Computed values

1. europium aluminum chloride (EuAl$_{2}$Cl$_{8}$) in P2/c: r2SCAN+rVV10 elastic constant (C46) 0.1 GPa
2. Al-Ag compound AlAg in P$\bar{6}$m2, 1 + 1 superlattice: DFT-HSE06 volume 16.7 Å³ per atom; vs experiment: AlAg (R-3m): volume 17.18 Å³/atom (diffraction)
3. SrLaAsS in R3m: r2SCAN+rVV10 energy above hull 75 meV/atom, cohesive energy 5.16 eV/atom, density 4.83 g/cm³
4. In4NSbPAs in Cm: DFT-PBEsol volume 25.0 Å³ per atom
5. rubidium cadmium hydride (Rb$_{3}$CdH$_{5}$) in I4/mcm, +2.4% biaxial strain in the (001) plane: DFT-r2SCAN lowest optical phonon at the zone centre (negative if imaginary) 26.93 cm⁻¹, mean electronic relative permittivity 2.864, long-wavelength refractive index (mean over directions) 1.692, birefringence (extraordinary less ordinary index) 0.020
6. silver chromium diselenide (AgCrSe$_{2}$) in R3m: DFT-r2SCAN hole mass (in the ab plane) 1.5 m_e, hole mass (along c) 4.2 m_e
7. La$_{3}$Ta$_{2}$N$_{5}$S$_{2}$ in I4/mmm: DFT-r2SCAN distance to the next valence band 0.00 eV
8. nickel gallium phosphide (Ni$_{5}$GaP) in P4/mmm: HSEsol volume 10.9 Å³ per atom
9. sodium bismuth chromium selenide (Na$_{3}$Bi$_{2}$CrSe$_{6}$) in C2/m: r2SCAN+rVV10 electron density of states mass 1.6 m_e, effective density of conduction states at 300 K 4.9e+19 per cm³, distance to the next conduction band of its spin 0.23 eV, distance to the conduction bottom of the other spin 0.68 eV, hole mass 1.0 m_e, hole density of states mass 1.8 m_e
10. strontium tantalum sulfide (SrTaS$_{3}$) in Pnma: DFT-r2SCAN magnetic moment 0.00 μB per atom
11. InP(110)/orthorhombic perovskite BaTiO$_{3}$(010) interface: r2SCAN+rVV10 with HSE06 band edges valence offset (film less substrate) 3.05 eV, conduction offset (film less substrate) 0.917 eV
12. stannite CZGS: phonons at Γ and the response to a field (r2SCAN) static permittivity, as AMSET was given it 10.4, polar phonon's effective energy 36 meV
13. ordered RbYSe$_{1.5}$S$_{0.5}$ in P3m1: r2SCAN+rVV10 nearest neighbours (Y–S) 2.79 Å, nearest neighbours (Y–Se) 2.87 Å, nearest neighbours (Rb–S) 3.33 Å, nearest neighbours (Rb–Se) 3.39 Å
14. Ba-Ni-Sn compound BaNiSn$_{3}$ in I4mm, +2% biaxial strain in the (001) plane, other dimensions held: DFT-PBEsol density of states within about 0.2 eV of the Fermi level 0.398 states/eV per atom, energy relative to the unstrained cell 9.286 meV/atom, mean in-plane stress, positive in tension 2.761 GPa
15. thallium chromium vanadium sulfide (TlCr$_{4}$VS$_{8}$) in Cm: DFT-r2SCAN energy above hull 3 meV/atom, cohesive energy 4.21 eV/atom, density 4.60 g/cm³, formation energy with spin-orbit coupling -1.031 eV/atom
16. Cr2AlInSe6 in Cm, spins alternating (001) planes: sX-LDA calculated band gap 0.98 eV
17. MgZrIrAl in F-43m: DFT (LDA) static dielectric constant 36.8
18. C$_{16}$H$_{11}$Cl$_{3}$O$_{5}$ in P$\bar{1}$: r2SCAN+rVV10 electron density of states mass 3.3 m_e, effective density of conduction states at 300 K 1.5e+20 per cm³, distance to the next conduction band 0.16 eV, hole mass 10 m_e, hole density of states mass 7.8 m_e, effective density of valence states at 300 K 5.5e+20 per cm³
19. calcium iridium germanide (CaIrGe$_{3}$) in I4mm: DFT-r2SCAN states at Fermi level with spin-orbit coupling 0.33 per eV per atom
20. SrLaAuGe in F-43m: DFT-r2SCAN volume 27.3 Å³ per atom
21. LiOTf (LiCSO$_{3}$F$_{3}$) in P2$_{1}$/c: r2SCAN+rVV10 gap slope with pressure 120 meV/GPa, calculated gap slope with log volume -2.05 eV, calculated least direct gap slope with log volume -2.08 eV, hydrostatic bulk modulus 17.2 GPa
22. Ga$_{3}$Ni/a-HfSiO$_{4}$ stack: DFT-r2SCAN (remark: a learned potential made the glass; this method failed a lab check: effective work function on HfO₂) effective work function 4.154 eV
23. MgGeN2 in I-42d, interstitial H: DD-RSH-CAM transition level above valence band (+1/-1) 3.79 eV, transition level below conduction band (+1/-1) 0.83 eV
24. Zn$_{2}$GeS$_{4}$ in I$\bar{4}$2m: DFT-r2SCAN powder d 15.1 pm/V, largest d with pump and harmonic polarised alike 20.7 pm/V, Miller ratio 0.172 pm/V
25. rubidium gold bromide (Rb$_{2}$AuBr$_{7}$) in I4/mmm: DFT-HSE06 calculated band gap 1.81 eV
26. Sc-Fe-Pd compound Sc$_{6}$Fe$_{2}$Pd in Immm: DFT-r2SCAN magnetic moment 0.00 μB per atom
27. gallium ruthenium oxide (GaRuO$_{3}$) in P2/c: DFT-r2SCAN density 7.23 g/cm³, cohesive energy 5.03 eV/atom
28. K$_{2}$NaAsI$_{6}$ in R3: r2SCAN+rVV10 energy above hull 47 meV/atom, cohesive energy 2.48 eV/atom, density 3.99 g/cm³, formation energy with spin-orbit coupling -0.992 eV/atom
29. FeAlBr6 in Cm: r2SCAN+U+rVV10 electrons per atom (filled shells, Fe 3d) 5.9, band centre from the valence band top (filled shells, Fe 3d) -5.48 eV, electrons per atom (filled shells, Al 3p) 1.6, electrons per atom (filled shells, Br 4p) 5.4, band centre from the valence band top (filled shells, Br 4p) -1.48 eV
30. Eu$_{2}$SeI$_{2}$ in R$\bar{3}$m: r2SCAN+rVV10 magnetic moment 2.80 μB per atom
31. Ga$_{7}$BN$_{8}$ in Cm: DFT-r2SCAN (remark: signs depend on the cell's orientation) piezoelectric strain coefficient (d31) -0.1 pC/N, piezoelectric strain coefficient (d32) 1.5 pC/N, piezoelectric strain coefficient (d33) -1.4 pC/N, piezoelectric strain coefficient (d35) 1.0 pC/N
32. Y-Ir-Pt-Al compound Y$_{2}$IrPt$_{3}$Al$_{4}$ in P$\bar{4}$m2: DFT-r2SCAN resistivity times mean free path along worst axis 21.0 ×10⁻¹⁶ Ω m²